Computed values

Crystal & Method & Result & expt. \\
\hline
orthorhombic AgCNS & HSE & calculated E_gap 3.60 eV & AgCNS (C2/c): band gap = 3.4 eV (powder, nanostructure, diffuse reflectance) \\
BiOCl(001)/SnO2(100) junction & r2SCAN+rVV10 with HSE06 band edges & valence-band offset (BiOCl minus SnO2) 0.787 eV; conduction-band offset (BiOCl minus SnO2) 1.30 eV & - \\